DFT results

| crystal | symmetry | case | theory | remark | result | observed |
|---|---|---|---|---|---|---|
| Ni12InSb3 | P4/mmm | - | DFT-r2SCAN | - | energy above hull (E$_{hull}$) 34 meV/atom; E$_{coh}$ per atom 4.21 eV/atom; total DOS at the Fermi energy 0.53 per eV per atom; bare electronic specific heat coefficient γ 19.8 mJ/(mol K²); density 9.79 g/cm^3; formation energy E$_{f}$ calculated with spin–orbit coupling (SOC) -0.093 eV/atom | - |
| orthorhombic Au2 Ge4 La3 Zn2 | Immm, No. 71 | - | DFT-r2SCAN | - | energy above hull (E$_{hull}$) 0.0 meV/atom; E$_{coh}$ per atom 4.16 eV/atom; total DOS at the Fermi energy 0.41 per eV per atom; bare electronic specific heat coefficient γ 10.6 mJ/(mol K²); density 8.43 g/cm^3; formation energy E$_{f}$ calculated with spin–orbit coupling (SOC) -0.801 eV/atom | - |
| tetragonal Se1 Te1 Zn2 | P$\bar{4}$m2, No. 115 | - | r²SCAN+rVV10 | - | equilibrium volume at room temperature 25.41 Å³ per atom; mass density at room temperature 5.51 g/cm^3; B$_{static}$ 59 GPa; volumetric elastic modulus at 0 K 58 GPa; volumetric elastic modulus at room temperature 57 GPa; heat capacity at constant pressure (T = 300 K) 96.0 J/(mol K) | - |
| BaAu12Ga6 | R-3m | - | DFT-r2SCAN | - | energy above hull (E$_{hull}$) 79 meV/atom; E$_{coh}$ per atom 3.40 eV/atom; total DOS at the Fermi energy 0.30 per eV per atom; bare electronic specific heat coefficient γ 13.5 mJ/(mol K²); density 13.14 g/cm^3; formation energy E$_{f}$ calculated with spin–orbit coupling (SOC) -0.237 eV/atom | - |
| a-Si$_{35}$Y$_{3.9}$O$_{31.8}$N$_{29.3}$ | - | - | r²SCAN+rVV10 | a learned potential made the glass | vibrational entropy at room temperature 1.49 k_B per atom; zero-point energy (ZPE) 104 meV/atom | - |
| tetragonal Cu1 Mg1 O2 | I4$_{1}$/amd, No. 141 | - | DFT-r2SCAN | - | vibrational contribution to the entropy at 50 K 2.8 J/(mol K); vibrational contribution to the entropy at 100 K 14.4 J/(mol K); vibrational contribution to the entropy at 200 K 45.6 J/(mol K); vibrational contribution to the entropy at 298 K 74.0 J/(mol K); vibrational contribution to the entropy at 600 K 134.8 J/(mol K); vibrational contribution to the entropy at 1000 K 184.0 J/(mol K) | - |
| monoclinic Cr1 Cs1 Li1 O4 | P2$_{1}$/c, No. 14 | - | DFT-r2SCAN | - | C$_{V}$ at 50 K 44.8 J/(mol K); C$_{V}$ at 100 K 71.4 J/(mol K); C$_{V}$ at 200 K 107.8 J/(mol K); C$_{V}$ at 298 K 129.5 J/(mol K); C$_{V}$ at 600 K 158.2 J/(mol K); C$_{V}$ at 1000 K 168.0 J/(mol K) | - |
| orthorhombic As1 Ni1 Zr1 | Cmcm, No. 63 | biaxially strained by +1.6% in the (001) plane | PBEsol+DMFT | - | electronic specific heat coefficient 6.618 mJ/(mol K²) | - |
| hexagonal Ni2 W1 | P6/mmm, No. 191 | - | DFT-r2SCAN | - | entropy (298.15 K) 91.65 J/(mol K) | - |
| monoclinic In3 Ti4 Zn2 | C2/m, No. 12 | - | DFT-r2SCAN | - | energy above hull (E$_{hull}$) 118 meV/atom; E$_{coh}$ per atom 3.37 eV/atom; total DOS at the Fermi energy 0.41 per eV per atom; bare electronic specific heat coefficient γ 8.64 mJ/(mol K²); density 6.80 g/cm^3 | - |
| hexagonal Al1 Hf3 | P6$_{3}$/mmc, No. 194 | - | DFT-r2SCAN | - | energy above hull (E$_{hull}$) 18 meV/atom; E$_{coh}$ per atom 5.91 eV/atom; total DOS at the Fermi energy 0.53 per eV per atom; bare electronic specific heat coefficient γ 4.96 mJ/(mol K²); density 11.52 g/cm^3; formation energy E$_{f}$ calculated with spin–orbit coupling (SOC) -0.242 eV/atom | - |
| tetragonal B2 Ba1 Rh2 | I4/mmm, No. 139 | - | DFT-r2SCAN | - | C$_{V}$ at 50 K 28.0 J/(mol K); C$_{V}$ at 100 K 55.5 J/(mol K); C$_{V}$ at 200 K 86.5 J/(mol K); C$_{V}$ at 298 K 102.5 J/(mol K); C$_{V}$ at 600 K 118.0 J/(mol K); C$_{V}$ at 1000 K 122.0 J/(mol K) | - |
| Pt$_{2}$Ga$_{3}$ co-doped with Au (2 of 8 Pt sites) and Al (6 of 12 Ga sites) | - | - | DFT-r2SCAN | it fails the test of stability | (V$_{compound}$ − V$_{elements}$)/V$_{elements}$ -2.33 %; energy of formation ΔE$_{f}$ -0.716 eV/atom; decomposition energy (compound minus competing phases) 0.058 eV/atom | - |
| a-IGZO (Zn:In:Ga = 43:33:24) | - | - | r²SCAN+rVV10 | a learned potential made the glass | vibrational entropy at room temperature 2.67 k_B per atom; zero-point energy (ZPE) 61.6 meV/atom | - |
| orthorhombic Cr1 Sb2 Ti6 | Amm2, No. 38 | - | PBEsol+DMFT | - | electronic specific heat coefficient 23.832 mJ/(mol K²) | - |
| tetragonal Ag2 S4 W1 | P$\bar{4}$2m, No. 111 | - | r²SCAN+rVV10 | - | C$_{V}$ at 50 K 58.1 J/(mol K); C$_{V}$ at 100 K 100.1 J/(mol K); C$_{V}$ at 200 K 142.1 J/(mol K); C$_{V}$ at 298 K 157.5 J/(mol K); C$_{V}$ at 600 K 170.1 J/(mol K); C$_{V}$ at 1000 K 172.9 J/(mol K) | - |
| Sr3V2Se7 | I4/mmm | at 3 GPa | PBEsol+DMFT | - | electronic specific heat coefficient 49.55 mJ/(mol K²) | - |
| antiperovskite Ca3SnO | Pm-3m | - | PET-OMAD-S (machine-learned potential) | - | lowest zone-centre optic mode frequency (negative when imaginary) 122.1 cm⁻¹; orientation-averaged linear thermal expansion coefficient α$_{L}$(300 K) 16.16 10⁻⁶/K; heat-capacity-weighted average of the mode Grüneisen parameters at room temperature 1.610; C$_{p}$ at room temperature 117.90 J/(mol K); entropy (298.15 K) 155.65 J/(mol K) | - |
| tetragonal P1 Ta1 | I4$_{1}$md, No. 109 | - | DFT-r2SCAN | - | C$_{V}$ at 50 K 7.6 J/(mol K); C$_{V}$ at 100 K 21.2 J/(mol K); C$_{V}$ at 200 K 37.0 J/(mol K); C$_{V}$ at 298 K 43.2 J/(mol K); C$_{V}$ at 600 K 48.0 J/(mol K); C$_{V}$ at 1000 K 49.2 J/(mol K) | - |
| triclinic F5 O2 Pd1 | P1, No. 1 | - | r²SCAN+rVV10 | - | energy above hull (E$_{hull}$) 0.0 meV/atom; E$_{coh}$ per atom 2.73 eV/atom; total DOS at the Fermi energy 0.15 per eV per atom; bare electronic specific heat coefficient γ 2.88 mJ/(mol K²); density 3.83 g/cm^3 | - |
| tetragonal Ni2 Ta1 Zn1 | P4/mmm, No. 123 | - | PBEsol+DMFT | - | electronic specific heat coefficient 5.960 mJ/(mol K²) | - |
| cubic Pd1 Sn2 | Fm$\bar{3}$m, No. 225 | - | PBEsol+DMFT | - | electronic specific heat coefficient 2.784 mJ/(mol K²) | Pd1 Sn2 (I41/acd): Sommerfeld coefficient = 5.13 mJ/(mol K²) (at low temperatures, from the heat capacity, on a single crystal) |
| tetragonal Fe1 Rh2 Zr3 | P4/mmm, No. 123 | - | PBEsol+DMFT | - | electronic specific heat coefficient 20.790 mJ/(mol K²) | - |
| tetragonal N6 Ra3 U2 | I4/mmm, No. 139 | - | DFT-r2SCAN | - | energy above hull (E$_{hull}$) 33 meV/atom; E$_{coh}$ per atom 5.12 eV/atom; total DOS at the Fermi energy 0.20 per eV per atom; bare electronic specific heat coefficient γ 5.1 mJ/(mol K²); density 9.35 g/cm^3; formation energy E$_{f}$ calculated with spin–orbit coupling (SOC) -1.153 eV/atom | - |